At the DFT-r2SCAN level, CuAuSn (I4/mmm) shows a percentage change in lattice constant a for a volume change of 1% of 0.42 and an axial strain ε$_c$ (%) at a volume strain of 1% of 0.16.

According to r2SCAN+D3, cubic FeGe has a volume of 13 Å3/atom. In the lab, FeGe (P213) shows a volume of 12.89 Å³/atom (diffraction).

According to r2SCAN+rVV10, Na6ICl5 (C2/m) has an E above hull of 26 meV per atom, a cohesive energy of 3.24 eV/atom, a ρ$_{calc}$ of 2.60 g/cm³ and a spin-orbit-corrected formation energy per atom of -2.006 eV/atom.

According to r2SCAN with HSE06 band edges, F on O's site in Y3TaO7 (C2221) (site 8c at 0.18 0.37 0.54) has a ZPL position for hole capture by a center of charge 0 of 3.91 eV, a d$_{FC}$ (hole capture, initial charge state 0) of 1.24 eV, a mean phonon energy ħω for hole capture at q = 0 of 57 meV, a lower-bound estimate of the Huang–Rhys parameter S for hole trapping in charge state 0 of 21.7, a classical activation energy for non-radiative capture of a hole by the defect with charge 0 of 1.44 eV and a vertical emission energy for radiative hole capture by the 0 state of 2.67 eV.